Formation energy, by material and method

### N3H13S2O8 (C2/c)
| source | value | notes |
|---|---|---|
| experiment | -2207 kJ/mol, or -0.8798 eV/atom | formation enthalpy, 298 K |
| r2SCAN+rVV10 | -0.97 eV/atom | calculated |

### cubic Ag3PO4
| source | value | notes |
|---|---|---|
| experiment | -990 kJ/mol, or -1.28 eV/atom | formation enthalpy, cubic, 298 K |
| experiment | -988.31 kJ/mol, or -1.2804 eV/atom | formation enthalpy |
| experiment | -1005 kJ/mol, or -1.302 eV/atom | formation enthalpy, 298 K |
| PBE0 | -1.166 eV/atom | calculated |
| PBEsol | -1.059 eV/atom | calculated |
| LDA | -1.218 eV/atom | calculated |
| r2SCAN | -1.222 eV/atom | calculated |
| HSE06 | -1.155 eV/atom | calculated |

### OsO4 (C2/c)
| source | value | notes |
|---|---|---|
| experiment | -94.2 kcal/mol, or -0.817 eV/atom | formation enthalpy, yellow, 298 K |
| experiment | -393.9 kJ/mol, or -0.8165 eV/atom | formation enthalpy, 298 K |
| experiment | -93.6 kcal/mol, or -0.812 eV/atom | formation enthalpy, 298 K |
| experiment | -385 kJ/mol, or -0.799 eV/atom | formation enthalpy, 298 K |
| LDA | -1.136 eV/atom | calculated |
| PBE0 | -0.806 eV/atom | calculated |
| HSE06 | -0.798 eV/atom | calculated |
| PBEsol | -0.986 eV/atom | calculated |
| PBE | -1.044 eV/atom | calculated |

### RuTe2 (Pa-3)
| source | value | notes |
|---|---|---|
| experiment | -179 kJ/mol, or -0.618 eV/atom | formation enthalpy, pyrite type, 298 K |
| r2SCAN | -0.387 eV/atom | calculated |
| PBEsol | -0.357 eV/atom | calculated |
| PET-OMAD-S (machine-learned potential) | -0.318 eV/atom | calculated |
| PBE | -0.305 eV/atom | calculated |
| PET-OMat-S (machine-learned potential) | -0.32 eV/atom | calculated |

### Cs2O (R-3m)
| source | value | notes |
|---|---|---|
| experiment | -345.9 kJ/mol, or -1.195 eV/atom | formation enthalpy, 298 K, thermochemical tables |
| experiment | -82.7 kcal/mol, or -1.2 eV/atom | formation enthalpy, 298 K |
| SevenNet-l3i5 (machine-learned potential) | -0.992 eV/atom | calculated |
| PBE | -0.995 eV/atom | calculated |
| MACE-MPA-0 (machine-learned potential) | -1.078 eV/atom | calculated |
| HSE06 | -0.91 eV/atom | calculated |

### Dy2W3O12 (C2/c)
| source | value | notes |
|---|---|---|
| experiment | -4636 kJ/mol, or -2.826 eV/atom | formation enthalpy, 298 K |
| r2SCAN | -2.882 eV/atom | calculated |

### Ca4O(PO4)2 (P21)
| source | value | notes |
|---|---|---|
| experiment | -4760 kJ/mol, or -3.29 eV/atom | formation enthalpy |
| r2SCAN | -3.149 eV/atom | calculated |

### P4O10 (R3c)
| source | value | notes |
|---|---|---|
| experiment | -2984 kJ/mol, or -2.2091 eV/atom | formation enthalpy, hexagonal, 298.15 K, relative to white P |
| experiment | -713.2 kcal/mol, or -2.209 eV/atom | formation enthalpy, hexagonal (H form), 298 K |
| r2SCAN | -2.075 eV/atom | calculated |

### B1 NdTe
| source | value | notes |
|---|---|---|
| experiment | -72 kcal/mol, or -1.56 eV/atom | formation enthalpy, 298 K |
| PBE | -1.421 eV/atom | calculated |
| PBEsol | -1.455 eV/atom | calculated |
| r2SCAN | -1.675 eV/atom | calculated |
| the RPA on formation and cohesion (on r2SCAN's orbitals) | -1.46 eV/atom | calculated |
| r2SCAN+rVV10 | -1.689 eV/atom | calculated |

### 1T-CaI2
| source | value | notes |
|---|---|---|
| experiment | -533.5 kJ/mol, or -1.843 eV/atom | formation enthalpy, single crystal, 298 K |
| experiment | -127.8 kcal/mol, or -1.847 eV/atom | formation enthalpy, CdI2 type, 298 K |
| experiment | -537 kJ/mol, or -1.86 eV/atom | formation enthalpy, 298 K |
| r2SCAN | -1.866 eV/atom | calculated |

### L12 ScAl3 (Pm-3m)
| source | value | notes |
|---|---|---|
| experiment | -174 kJ/mol, or -0.451 eV/atom | formation enthalpy, L12 ordered cubic, 300 K |
| BEEF-vdW | -0.461 eV/atom | calculated |
| LDA | -0.5 eV/atom | calculated |
| HSE06 | -0.488 eV/atom | calculated |
| r2SCAN | -0.481 eV/atom | calculated |
| PBEsol | -0.474 eV/atom | calculated |

### anti-Th3P4-type Gd4Sb3
| source | value | notes |
|---|---|---|
| experiment | -811.8 kJ/mol, or -1.202 eV/atom | formation enthalpy, powder, 300 K, calorimetry |
| r2SCAN | -1.231 eV/atom | calculated |
| r2SCAN+rVV10 | -1.25 eV/atom | calculated |

### α-NaVO3
| source | value | notes |
|---|---|---|
| experiment | -1147 kJ/mol, or -2.378 eV/atom | formation enthalpy, monoclinic, 298 K |
| experiment | -1145.8 kJ/mol, or -2.3751 eV/atom | formation enthalpy, 298 K |
| experiment | -1147.7 kJ/mol, or -2.379 eV/atom | formation enthalpy, 298 K |
| experiment | -1145 kJ/mol, or -2.373 eV/atom | formation enthalpy, monoclinic, 298 K |
| LDA | -2.524 eV/atom | calculated |
| PBEsol | -2.339 eV/atom | calculated |
| r2SCAN | -2.502 eV/atom | calculated |
| HSE06 | -2.385 eV/atom | calculated |
| PBE | -2.332 eV/atom | calculated |

### kalsilite (KAlSiO4) (P63)
| source | value | notes |
|---|---|---|
| experiment | -2131.4 kJ/mol, or -3.1557 eV/atom | formation enthalpy, kalsilite, 298.15 K |
| experiment | -2114.5 kJ/mol, or -3.1308 eV/atom | formation enthalpy, kalsilite, 298 K |
| SevenNet-l3i5 (machine-learned potential) | -2.8 eV/atom | calculated |
| HSE06 | -2.896 eV/atom | calculated |
| r2SCAN | -3.024 eV/atom | calculated |
| PBE | -2.8 eV/atom | calculated |
| PBEsol | -2.858 eV/atom | calculated |

### MoOCl2 (C2/m)
| source | value | notes |
|---|---|---|
| experiment | -126 kcal/mol, or -1.37 eV/atom | formation enthalpy, 298 K |
| PBEsol | -1.419 eV/atom | calculated |
| PBE | -1.362 eV/atom | calculated |
| HSE06 | -1.347 eV/atom | calculated |
| PBE0 | -1.347 eV/atom | calculated |
| r2SCAN | -1.521 eV/atom | calculated |

### LuOCl (R-3m)
| source | value | notes |
|---|---|---|
| experiment | -976.9 kJ/mol, or -3.375 eV/atom | formation enthalpy, powder, average of published experimental values |
| experiment | -987.3 kJ/mol, or -3.411 eV/atom | formation enthalpy, solution calorimetry in 1.000 N HCl |
| HSE06 | -3.216 eV/atom | calculated |
| r2SCAN | -3.387 eV/atom | calculated |
| r2SCAN+D4 | -3.443 eV/atom | calculated |
| PBE | -3.05 eV/atom | calculated |
| HSE06+D3 | -3.319 eV/atom | calculated |